Calculated properties

With r2SCAN shifted to the HSE06 gap, we obtain for Ba3Zn2(BO3)3F [Pnma, No. 62] a refractive index at 589 nm for light polarized along a of 1.73, an index of refraction along b at a wavelength of 589 nm of 1.73 and a n (E ∥ c, λ = 589 nm) of 1.71.

With HSE06+BSE, we obtain for Sr2TaNbO7 [Cm, No. 8] an exciton binding energy (lowest direct state) of 1.792 eV, a lowest bright exciton energy of 4.296 eV and a real part of the complex refractive index at 589 nm with excitonic effects of 1.914.

With r2SCAN+rVV10 with HSE06 band edges, we obtain for substitutional H on the Te site (H_Te) in zinc telluride (ZnTe) [F-43m, No. 216] (in the growth that favours it most) an E_form (EF at midgap) of 2.90 eV.

With r2SCAN+rVV10 with HSE06 band edges, we obtain for Pnma TiB(001) on Pbam PbZrO3(001) (remark: this method failed a lab check: a barrier's change between two metals on one substrate) a Schottky barrier height for electrons of 0.29 eV and a Schottky barrier height for holes of 3.24 eV.

With DFT-LDA, we obtain for ZnCu [P-6m2, No. 187] a D(E) averaged from about 0.2 eV below to about 0.2 eV above EF of 0.303 states/eV per atom and a ⟨vF⟩ of 10.38 10⁵ m/s.

Calculations on Cs3Pu2Br9 [P-3m1, No. 164] with HSE06 hybrid DFT yield a theoretical direct gap Eg^dir of 3.36 eV.

Calculations on VNi2Ru [I-4m2, No. 119] with r2SCAN meta-GGA yield a DOS at the Fermi level of 0.99 per eV per atom.

Calculations on germanium selenide (GeSe) [Pmn21, No. 31] with optB86b-vdW yield an exfoliation energy normalised by in-plane area of 31.2 meV/Å².

Calculations on niobium arsenide (NbAs) [Cmcm, No. 63] with r2SCAN meta-GGA (remark: metallic, and in good metals electrons carry most of the heat) yield a Pugh's ductility index (B/G) of 1.72, a longitudinal speed of sound of 6.05 km s⁻¹, a transverse wave speed cT of 3.46 km s⁻¹, a mean sound speed of 3.85 km s⁻¹, a Debye temperature (ΘD) of 444 K and a glass limit of κ_lat of 1.1 W m⁻¹ K⁻¹. In the lab, NbAs (Weyl semimetal phase, I41md) shows a Debye temperature of 450 K (single crystal, calorimetric, thermal relaxation calorimetry).

Calculations on Fe2Zn [P-3m1, No. 164] with r2SCAN meta-GGA yield a magnetic moment of 1.8 μB/atom.

With r2SCAN+rVV10, we obtain for non-crystalline Hf0.51Ba0.28Ti0.21O1.72 (remark: a learned potential made the glass) a Cahill–Pohl κ_min at 300 K of 0.73 W m⁻¹ K⁻¹, a high-T Cahill-Watson-Pohl minimum thermal conductivity of 0.78 W m⁻¹ K⁻¹, a longitudinal sound velocity vl of 4.18 km s⁻¹ and a transverse sound velocity of 2.15 km s⁻¹.

With r2SCAN+D3(BJ), we obtain for HfSnS2Se2 [Cm] (-1.5% uniaxial strain along [001]) a lowest zone-center optical phonon frequency (negative if imaginary) of 51.88 cm-1.

Calculations on B2TeO5 [C2/c, No. 15] with r2SCAN+rVV10 yield a number of 2p electrons per oxygen atom in filled states of 4.9 and a centre of gravity of the occupied O 2p states with respect to the top of the valence band of -3.10 eV.

Calculations on Na2CuBi3ZrS8 [C2/m, No. 12] with HSE06 hybrid DFT yield an E_form of -0.8 eV per atom.

With r2SCAN meta-GGA, we obtain for Y4CPSe2 [P2/m, No. 10] an elastic constant C46 of 17.2 GPa.

With r2SCAN meta-GGA, we obtain for PbMg2ZnTe4 [Pmm2, No. 25] (remark: doubtful) a mh* (harmonic average over directions) of 0.529 m0.

With PET-MAD-S 1.6 (machine-learned potential), we obtain for MgSn2As2 [Cmc21, No. 36] an E_form of -0.1 eV per atom.

Calculations on ThCr2B6 [Immm, No. 71] with r2SCAN with spin–orbit coupling (remark: The undoped crystal's own electrons and holes change the coefficient by 10 μV/K or more up to 10²¹ per cm³ at 300 K, up to 10²¹ at 600 K and up to 10²¹ at 900 K, and the second set's often at heavier doping and lower temperature too. Those values hang on the overlap, and on giving electrons and holes the same relaxation time. r2SCAN can close a real gap) yield an undoped electrical conductivity over relaxation time at 300 K of 230 ×10¹⁸ per Ω m s, an undoped electrical conductivity over relaxation time at 600 K of 240 ×10¹⁸ per Ω m s and an undoped electrical conductivity over relaxation time at 900 K of 240 ×10¹⁸ per Ω m s.

Calculations on LiCuAl2Se4 [I-4] with vdW-DF2 yield a lowest zone-center optical phonon frequency (negative if imaginary) of 64.75 cm-1.

Calculations on L12 CrPt3 (+1.5% biaxial strain in the (001) plane, other dimensions held) with BEEF-vdW yield a D(E) averaged from about 0.2 eV below to about 0.2 eV above EF of 1.444 states/eV per atom, a spin polarization around the Fermi energy of 53.22 %, a largest local spin magnetic moment μ_spin of 3.003 μ_B, a ΔE vs. the undeformed cell of 8.159 meV/atom and a half-trace of the in-plane stress tensor (compression negative) of 5.560 GPa. Experiment gives unstrained CrPt3 (Pm-3m) an ordered moment of 2.22 μB (for Cr, 300 K, ordered alloy).

Calculations on Pt on Si's site in amorphous Si3N4 (mean over sites) with r2SCAN meta-GGA (remark: the same calculation in HSE06 failed its lab check in oxides; a learned potential made the glass) yield an E(0/+1) - E_VBM of 0.04 eV, an E(−1/0) - E_VBM of 0.76 eV, an E(−2/−1) - E_VBM of 1.16 eV, an E(−3/−2) - E_VBM of 2.39 eV and an E(−1/+1) - E_VBM of 0.40 eV.

With BEEF-vdW, we obtain for Sc3PdGa3Ge2 [P-62m, No. 189] a D(E) averaged from about 0.2 eV below to about 0.2 eV above EF of 0.502 states/eV per atom.

With r2SCAN+rVV10, we obtain for cubic lanthanum antimonide (100) deposited on cubic titanium nitride (100) an ideal work of separation (W_sep) of 0.867 J m-2, a minimum interfacial distance of 2.91 Å and a contact potential difference of 1.13 eV.

With r2SCAN meta-GGA, we obtain for HfCr5P3 [P21/m, No. 11] a ρλ figure of merit along the worst transport axis of 55.4 ×10⁻¹⁶ Ω m².

Calculations on the 237Np Mössbauer spectrum of Ba2La3NpN6 [C2/m] with r2SCAN meta-GGA yield a Np IS vs. NpAl2 of -40 mm/s.

Calculations on cubic FeCo(110) deposited on hexagonal silver cobalt oxide (10-10) with r2SCAN+rVV10 yield a minimum interfacial distance of 1.86 Å and an interface dipole (ID) of -0.195 eV.

With r2SCAN meta-GGA, we obtain for Y2Rh5Sb3 [Cmc21] a ħω_p of 1.93 eV, a root-mean-square Fermi velocity of 2.13 ×10⁵ m/s, a product of electrical resistivity ρ and carrier mean free path λ of 29.7 ×10⁻¹⁶ Ω m², a lowest free-carrier plasma energy of 1.02 eV, a maximum plasma energy ħω_p of 2.28 eV and an electrical resistivity times electron mean free path (ρ·λ) for transport along the best axis of 21.9 ×10⁻¹⁶ Ω m².

With r2SCAN meta-GGA, we obtain for Ti6CoNi5 [C2/m, No. 12] a minimum Ti–Ni interatomic distance of 2.46 Å and a minimum Ti–Co interatomic distance of 2.51 Å.

With HSE06 hybrid DFT, we obtain for NaMnSb [P4/nmm, No. 129] (-1% uniaxial strain along [100]) an atomic volume of 27 Å³/atom.

Calculations on Ba3Rh2O9 [R-3c, No. 167] with r2SCAN meta-GGA yield a mean local plus induced spin moment per Rh atom of 2.7 μ_B.

With r2SCAN meta-GGA, we obtain for CsHS2O7 [P-1, No. 2] a shear modulus G of 5.9 GPa, a modulus of elasticity in tension of 15.2 GPa, a Poisson ratio of 0.29, a mass density of 2.91 g/cm^3, a B of 11.3 GPa and a universal elastic anisotropy (AU) of 2.1.

Calculations on HfP2S6 [R3, No. 146] with HSE06+D3 yield an E_form of -0.8 eV per atom.